{"formula": "orthorhombic AlB2N3", "sg": "Cmc21, No. 36", "case": "at 12 GPa", "xc": "MN12-SX", "theoretical VBM–CBM gap [eV]": 5.9}
{"formula": "orthorhombic Hf2TiNiRh2Al3", "sg": "Amm2, No. 38", "xc": "r²SCAN", "partial DOS of Hf 5d states at EF per eV and Hf atom": 0.44, "partial DOS of Ti 3d states at EF per eV and Ti atom": 0.58, "partial DOS of Ni 3d states at EF per eV and Ni atom": 0.28, "partial DOS of Rh 4d states at EF per eV and Rh atom": 0.30, "partial DOS of Al 3p states at EF per eV and Al atom": 0.26}
{"formula": "Cu2TiTe3", "sg": "C2/m", "xc": "r²SCAN+rVV10", "theoretical VBM–CBM gap [eV]": 0.0}
{"formula": "monoclinic BaZr(AsO4)2", "sg": "C2/m, No. 12", "xc": "r²SCAN", "mean atomic volume [Å³/atom]": 16}
{"formula": "rhombohedral Na2HfWO6", "sg": "R-3, No. 148", "xc": "AM05", "⟨ε∞⟩": 5.295, "n_avg (long-wavelength limit, mean over directions)": 2.301, "double refraction (ne − no)": 0.029}
{"formula": "CdGeAs2", "sg": "P-4m2", "xc": "r²SCAN+rVV10", "mean atomic volume [Å³/atom]": 25}
{"formula": "monoclinic tricalcium tungstate", "sg": "P21/c, No. 14", "case": "+2.4% biaxial strain in the (100) plane", "xc": "TASK", "theoretical VBM–CBM gap [eV]": 4.2, "lab value": "unstrained Ca3WO6 (P21/c): band gap 3.6 eV (powder, diffuse reflectance)"}
{"formula": "cubic sulfate of potash magnesia", "sg": "P213, No. 198", "xc": "HSE", "theoretical direct band gap [eV]": 7.71, "theoretical electronic band gap Eg with SOC included [eV]": 7.69}
{"formula": "monoclinic In2Sb2SeTe5", "sg": "Cm, No. 8", "xc": "SOGGA", "D(E) averaged from about 0.4 eV below to about 0.4 eV above EF [states/eV per atom]": 0.211}
{"formula": "tetragonal In2MoO6", "sg": "P42/mnm, No. 136", "case": "V_O^{0} defect, O-rich", "xc": "r²SCAN", "formation enthalpy [eV]": 2.2}
{"formula": "trigonal Sn4Te5", "sg": "P-3m1, No. 164", "xc": "r²SCAN+rVV10", "ΔEf [eV atom⁻¹]": -0.3}
{"formula": "hexagonal MnCoGe", "sg": "P-62m, No. 189", "xc": "r²SCAN", "unscreened plasma frequency [eV]": 3.37, "vF,rms [×10⁵ m/s]": 4.63, "ρλ [×10⁻¹⁶ Ω m²]": 24.3, "lowest Drude plasma frequency [eV]": 3.15, "Drude plasma energy (maximum over directions) [eV]": 3.78, "ρλ along the most favorable axis [×10⁻¹⁶ Ω m²]": 21.4}
{"formula": "WTeS/In2Se3-tet van der Waals heterostructure", "xc": "r²SCAN+rVV10 with HSE06 band edges", "conduction band discontinuity ΔEc (positive if higher in the top layer) [eV]": -0.408}
{"formula": "monoclinic Sr2PbI6", "sg": "C2/m, No. 12", "xc": "r²SCAN + SOC", "valence-band spin splitting Δv [meV]": 0.00, "valence-band spin-splitting coefficient α [eV Å]": 0.00, "conduction-band spin splitting Δc [meV]": 0.00, "k-linear conduction-band spin-splitting coefficient [eV Å]": 0.00}
{"formula": "tetragonal BaMg2NiZn", "sg": "P4/mmm, No. 123", "xc": "r²SCAN", "CIELAB lightness L*": 75, "CIELAB a*": -1, "b*": -4, "C*": 4}
{"formula": "triclinic KZn(HSO4)(SO4)·2H2O", "sg": "P1, No. 1", "xc": "r²SCAN shifted to the HSE06 gap", "direct absorption edge (α = 1 μm⁻¹) [eV]": 8.22, "theoretical onset–gap separation (E_onset − E_gap) [eV]": 1.24, "direct absorption edge (α = 10 μm⁻¹) [eV]": 8.95, "direct optical absorption coefficient α at λ = 589 nm [per μm]": 0.00, "ideal PCE at 0.5 μm absorber thickness (direct transitions only) [%]": 0.0}